Computed values

Formula & Symmetry & System & Method & Remark & Result & experimental value \\
\hline
cubic NbNi$_{3}$ & Pm$\bar{3}$n, #223 & - & r²SCAN & - & formation energy -0.2 eV/atom & NbNi3 (Pmmn): formation enthalpy = -130 kJ/mol, or -0.33 eV per atom (by calorimetry) \\
farringtonite (Mg$_{3}$(PO$_{4}$)$_{2}$) & - & - & HSE & - & theoretical E$_{g}$^dir 7.21 eV & - \\
monoclinic CaLaMgAl$_{2}$Si$_{3}$O$_{12}$(OH) & P2$_{1}$/m, #11 & absolute temperature 300 K & r²SCAN & - & a-axis lattice thermal conductivity 3.2 W/mK; lattice thermal conductivity along the b axis 3.9 W/mK; lattice thermal conductivity along the c axis 2.5 W/mK & - \\
monoclinic Na$_{2}$AgNiO$_{4}$ & P2/m, #10 & - & r2SCAN+U & - & ΔE$_{hull}$ 79 meV atom⁻¹; density ρ 5.07 g/cm^3 & - \\
tetragonal Fr$_{5}$HBr$_{4}$ & I4/m, #87 & - & r²SCAN & - & theoretical direct band gap 3.294 eV & - \\
orthorhombic Li$_{3}$VSe$_{2}$Te$_{2}$ & Cmm2, #35 & with the lattice vectors of Li$_{3}$NbSe$_{2}$Te$_{2}$ & GGA-PBEsol & - & lowest zone-center optical phonon frequency (negative if imaginary) 27.96 1/cm & - \\
rhombohedral HgAl$_{2}$Sb$_{2}$O$_{7}$ & R32, #155 & - & HSE & - & theoretical E$_{g}$^dir 3.74 eV & - \\
orthorhombic WTe$_{2}$ & Pnnm, #58 & - & r2SCAN+rVV10 & - & formation energy 0.1 eV/atom & WTe2 (Pmn21): formation enthalpy = -38 kJ/mol, or -0.131 eV/atom (single crystal, 298.15 K, fluorine combustion calorimetry) \\
TiO$_{2}$ glass & - & interstitial Br (Br$_\text{i}$), site-averaged, E$_{F}$ at the VBM, relative to solid Br$_{2}$ & r²SCAN & the same calculation in HSE06 failed its lab check; a learned potential made the glass & E$_{form}$ for charge state +1 0.29 eV; E$_{form}$ for charge state 0 2.57 eV; E$_{form}$ for charge state -1 3.71 eV & - \\
tetragonal Tb$_{2}$Pd$_{2}$Sn & P4/mbm, #127 & - & r²SCAN & - & wavelength of the dip in reflectivity 530 nm; reflectance at the dip minimum 46 % & - \\
monoclinic K$_{3}$InSe$_{3}$ & C2/m, #12 & - & r2SCAN+rVV10 & - & atomic volume 34 Å³ per atom & - \\
monoclinic YMg$_{2}$Ga$_{4}$ & C2/c, #15 & - & r²SCAN & - & ε$_{2}$^inter(3 eV) 20; ε$_{2}$^inter(5 eV) 6.1 & - \\
monoclinic Te$_{3}$As$_{4}$ & C2/m, #12 & - & HSE06+D3(BJ) & - & DOS near E$_{F}$ (about ±0.4 eV) 0.133 states/eV per atom & - \\
orthorhombic Ca$_{2}$NiRhSn$_{2}$ & Pmc2$_{1}$, #26 & - & r²SCAN & - & R(450 nm) 48 %; R(550 nm) 41 %; R(633 nm) 52 %; R(650 nm) 54 % & - \\
Ba3TiTa4O15 & Pc & - & r²SCAN & - & ΔE$_{hull}$ 7 meV atom⁻¹; cohesive energy (E$_{coh}$) 7.01 eV/atom; density ρ 7.50 g/cm^3; SOC-corrected formation energy -3.301 eV/atom & - \\
CuNb3O8 & P21/c & holes & HSE06+SOC & The holes are so heavy that they may hop rather than move in bands, which the calculation assumes & (S²σ/τ)_max at T = 300 K 5.2 ×10¹⁰ W/(m K² s); (S²σ/τ)_max at T = 600 K 5.0 ×10¹⁰ W/(m K² s); (S²σ/τ)_max at T = 900 K 4.4 ×10¹⁰ W/(m K² s) & - \\